Calculated properties

With r²SCAN, we obtain for strontium pyrophosphate [Pnma, #62] an ε_∞ of 2.57, an ionic dielectric constant of 6.38, an optical index n of 1.60, a Δn of 0.015, a below-bandgap Fresnel reflectance of 0.054 and an electronic polarizability of 13.0 Å³ per formula unit. With r²SCAN, we obtain for ZnCaF4 [P2_1/c, #14] an electric field gradient (EFG) V_zz at calcium nuclei of 3.87 ×10²¹ V/m², an EFG asymmetry parameter η at the Ca site of 0.62, an abs(C_Q) for Ca of 3.82 MHz, a highest ν_NQR(Ca) of 0.786 MHz, an electric field gradient (EFG) V_zz at zinc nuclei of 5.56 ×10²¹ V/m² and an EFG asymmetry parameter η at the Zn site of 0.93. With r²SCAN, we obtain for CoLaGe2 [Cmcm, #63] an elastic stiffness C44 of 67.5 GPa, an elastic stiffness C55 of 49.1 GPa and an elastic stiffness C66 of 60.1 GPa. Calculations on FeMoB [Pnma, #62] with r²SCAN yield an elastic stiffness C44 of 200 GPa, an elastic stiffness C55 of 159 GPa and an elastic stiffness C66 of 233 GPa. With r²SCAN, we obtain for PbPdNa [Fmmm, #69] a calculated band-gap energy (incl. SOC) of 0.00 eV. Calculations on weberite lead antimonate [Ima2, #46] with r²SCAN yield a root-mean-square displacement of lead atoms along a at 298 K of 0.103 angstrom, a root mean square displacement (RMSD) of Pb along the crystallographic b axis at 298 K of 0.107 angstrom, a r.m.s. amplitude of thermal vibration of Pb along the c-axis at T = 298 K of 0.092 angstrom, a root-mean-square displacement of antimony atoms along a at 298 K of 0.058 angstrom, a root mean square displacement (RMSD) of Sb along the crystallographic b axis at 298 K of 0.062 angstrom and a r.m.s. amplitude of thermal vibration of Sb along the c-axis at T = 298 K of 0.056 angstrom. With r²SCAN, we obtain for SnRh2SrSb [P4/nmm, #129] an occupation n_5s per Sb atom of 1.6, a barycentre of the filled part of the Sb 5s band referenced to the Fermi energy of -10.04 eV, an occupation n_5p per Sb atom of 3.5 and a barycentre of the filled part of the Sb 5p band referenced to the Fermi energy of -3.71 eV. Calculations on barium gadolinium tantalate [Fm-3m, #225] with r2SCAN shifted to the HSE06 gap yield a threshold energy for direct absorption of 10 per micrometer of 5.74 eV, a linear absorption coefficient (direct transitions, 589 nm) of 0.00 per μm and an ideal PCE at 0.5 μm absorber thickness (direct transitions only) of 0.0 %. With r²SCAN, we obtain for AgTi2C [R-3m, #166] a formation enthalpy of -0.53 eV/atom. Calculations on gamma-cesium lead iodide [Pnma, #62] (-1.6% [100] uniaxial strain) with HSE yield an atomic volume of 47.3 A^3/atom. In the lab, unstrained CsPbI3 (Pnma) shows a volume of 47.46 Å³/atom (295 K, diffraction). With r²SCAN, we obtain for GaCu3Ti [Cmcm, #63] an interband part of Im ε(ω) at a photon energy of 3 eV of 16 and an interband part of Im ε(ω) at a photon energy of 5 eV of 9.7. Calculations on AlGeO3 [P-31m, #162] with r²SCAN yield a lowest ω_opt(Γ) (< 0 if imaginary) of 203.9 cm-1, a mean κ_lat (T = 300 K) of 45.45 W/mK, a basal-plane (⊥ c) lattice thermal conductivity at T = 300 K of 51.69 W/mK, a c-axis phonon thermal conductivity κ_ph at T = 300 K of 32.95 W/mK and a direction-averaged lattice contribution to the thermal conductivity at 300 K with every element isotopically pure of 47.22 W/mK. With r2SCAN+SOC, we obtain for electrons as charge carriers in Bi2Ca4Te [I-42d, #122] (remark: The undoped crystal's own electrons and holes change the coefficient by 10 μV/K or more up to 10¹⁹ per cm³ at 900 K, and the second set's often at heavier doping and lower temperature too. Those values hang on the gap, and on giving electrons and holes the same relaxation time. r2SCAN usually makes a gap too narrow. HSE06 gives these bands a gap of 1.19 eV) a 900 K Seebeck coefficient when doped to 1e+18 carriers per cubic centimeter of -156 μV/K, a 900 K Seebeck coefficient when doped to 1e+19 carriers per cubic centimeter of -599 μV/K, a 900 K Seebeck coefficient when doped to 1e+20 carriers per cubic centimeter of -415 μV/K and a 900 K Seebeck coefficient when doped to 1e+21 carriers per cubic centimeter of -219 μV/K. Calculations on Al0.875Ga0.125Sb/InAs on GaSb(001) with HSE06+SOC yield a conduction band offset of InAs with respect to Al0.875Ga0.125Sb of -1.374 eV, a valence band offset of Al0.875Ga0.125Sb with respect to InAs of 0.242 eV, a calculated E_g(Al0.875Ga0.125Sb) of 1.394 eV and a calculated E_g(InAs) of 0.263 eV. With EAM (force field), we obtain for PdCo2Ti2 [P4/mbm, #127] a Hill shear modulus of 35.63 GPa, a Hill-averaged Young's modulus of 98.17 GPa, a C11 of 155.9 GPa, a C12 of 120.0 GPa, a C13 of 124.8 GPa and a C33 of 154.0 GPa. With GFN1-xTB (tight binding), we obtain for Pb4Bi4Se5Te5 [Pm] a bulk modulus K of 56 GPa.